First-principles data

## BaZnInGa2 [Imm2]
HSE12s results
volume: 24 Å³ per atom

## half-Heusler TiNiGe
PBEsol results
volume: 15 Å³ per atom

## Ca2RhIrO6 [C2/m]
r2SCAN results
volume: 11 Å³ per atom

## Ca3Cu2Zn2Si4 [Immm]
r2SCAN results
volume: 19 Å³ per atom

## Mg2HgZnSe4 [I-42m]
HSE06 results
volume: 26 Å³ per atom

## Mn2VO4 [Cm]
r2SCAN+U results
volume: 11 Å³ per atom

## LaNiCuAs2 [I-4m2]
r2SCAN results
volume: 18 Å³ per atom

## C15 LuRh2 [Fd-3m]
BEEF-vdW results
volume: 18 Å³ per atom
measured: volume 16.99 Å³/atom (diffraction)